When tetragonal Be8CoIrAl2 (P-4m2) ((2,2) superlattice) is calculated with GGA-PBEsol, the photon energy at which the absorption coefficient reaches 10 μm⁻¹ is 1.040 eV, the reflectivity at 589 nm is 49.46 %, the index of refraction at 589 nm is 4.603, the extinction coefficient at 589 nm is 2.244, the index of refraction at 193 nm is 1.972 and the extinction coefficient at 193 nm is 2.641.
We ran r²SCAN on monoclinic Ba5Pt2 (C2/c) and found that its shortest Ba–Pt bond length is 3.14 Å.
When antisite Cu on the Ti sublattice in triclinic CuTiPSe5 (P-1) (crystallographic site 2i, (x, y, z) = (0.23, 0.5, 0.5)) is calculated with DD-RSH-CAM (remark: further charges may be stable), the charge-state transition level (2-/-) referenced to the VBM is 0.48 eV and the charge-state transition level (2-/-) under the CBM is 0.67 eV.
We ran r²SCAN on rhombohedral Ba2ZrW2N6 (R-3m) and found that its electron effective mass in the ab plane is 0.52 m₀ and its effective mass of electrons along the crystallographic c axis is 0.38 m₀.
When trigonal Te (T/K = 600) is calculated with r2SCAN+rVV10, the median phonon MFP for thermal transport is 11 nm, the median group speed of heat-conducting phonon modes is 1.6 km s⁻¹ and the median τ of heat-carrying phonons is 6.3 ps.
We ran r²SCAN on tetragonal Y4RuZn3 (P4/mmm) and found that its ħω_p is 3.99 eV, its root mean square (RMS) electron velocity on the Fermi surface is 4.31 ×10⁵ m/s, its electrical resistivity times electron MFP is 14.0 ×10⁻¹⁶ Ω m², its lowest free-carrier plasma energy is 3.54 eV, its maximum plasma energy ħω_p is 4.20 eV and its resistivity × MFP along the best axis is 12.8 ×10⁻¹⁶ Ω m².
When wurtzite MgTe is calculated with r²SCAN, the phononic thermal conductivity κ_ph parallel to the crystallographic a axis at 300 K from the BTE at the r2SCAN level is 15.18 W/m-K, the lattice thermal conductivity along the b axis at 300 K (BTE, r2SCAN) is 15.18 W/m-K, the r2SCAN BTE lattice thermal conductivity along c at 300 K is 18.39 W/m-K, the phonon MFP at 50% of cumulative κ_L at 300 K from the Boltzmann transport equation with r2SCAN is 114.6 nm, the mean κ_lat at 300 K with no phonon–isotope scattering (r2SCAN phonon BTE) is 17.14 W/m-K and the fractional four-phonon contribution to the inverse lifetime of heat-carrying phonons at 300 K from Boltzmann transport theory at the r2SCAN level is 21.0 %.
When monoclinic Ba2Cu3AgO4 (C2/m) (uniaxially strained by -2% along [010]) is calculated with r²SCAN, the softest optical mode frequency at q = 0 (negative if unstable) is 20.97 cm^-1, the average electronic part of the relative permittivity is 5.513 and the zero-frequency electronic refractive index (directional average) is 2.348.
We ran r2SCAN+U on monoclinic RbPb2CeBr8 (P2/m) and found that its theoretical smallest direct band-gap energy E_g,dir is 2.08 eV and its theoretical band gap in the presence of spin-orbit coupling is 1.98 eV.
When CuMgTi(PO4)3 (R3c) is calculated with r²SCAN, the m_e* (DOS) is 17 m₀, the effective density of states at the conduction band edge at 300 K is 1.7e+21 cm^-3, the energy offset of the next same-spin conduction band is 0.00 eV, the hole mass is 2.8 m₀, the m*_DOS,h is 3.2 m₀ and the hole effective density of states (Nv) at 300 K is 1.4e+20 cm^-3.
Measurements on La2Zr2O7 (Fd-3m) find a volume of 14.35 Å³/atom (diffraction). When La2Zr2O7 (Fd-3m) is calculated with HSE, the volume per atom is 14 Å3/atom.
When monoclinic Ca2ScPuO6 (P21/c) is calculated with r2SCAN shifted to the HSE06 gap, the n_∞ is 2.02, the high-frequency dielectric constant is 4.09, the index of refraction at 589 nm is 2.07, the birefringence in the long-wavelength limit is 0.029, the birefringence Δn at 589 nm is 0.032 and the Abbe number (ν_d) is 28.
We ran r²SCAN on tetragonal La2Mn2O3Te2 (I4/mmm) (-0.8% (100) biaxial strain) and found that its softest optical mode frequency at q = 0 (negative if unstable) is 62.36 cm^-1.
When cubic Cs2CaGeCl6 (Fm-3m) (gap: G0W0) is calculated with the Bethe-Salpeter equation (on r2SCAN's bands), the S_1 exciton binding energy (BSE) is 0.765 eV, the E(first bright exciton) − E(S_1) is 0.000 meV, the energy of the first non-dark singlet exciton relative to the lowest singlet is 0.000 meV, the total oscillator strength density of the lowest-lying bright exciton is 5.69 per nm³, the oscillator strength of the first bright exciton along its strongest polarization direction is 5.7 per nm³ and the singlet–triplet exchange splitting of the lowest exciton is 1072.2 meV.
We ran r²SCAN on tetragonal Li2SrGeSe4 (I-42m) and found that its Se-site V_zz is 33.0 ×10²¹ V/m² and its EFG asymmetry (Se) is 0.10.
When the (111) facet of L12 Zr3Al (top layer Zr3Al, then Zr3Al) is calculated with r²SCAN, the surface energy σ is 1.8 J/m^2.